DFT results

Q: What does PBE+D3 give for KAg2PS4 (I-42m)?
A: The mean atomic volume is 21.9 Å³/atom.
Experiment gives it a volume of 22.56 Å³/atom (diffraction).

Q: What does r2SCAN give for ThRuSi3 (I4mm)?
A: The a-axis resistivity at 300 K is 31 μΩ cm and the electrical resistivity along the c axis at 300 K is 23 μΩ cm.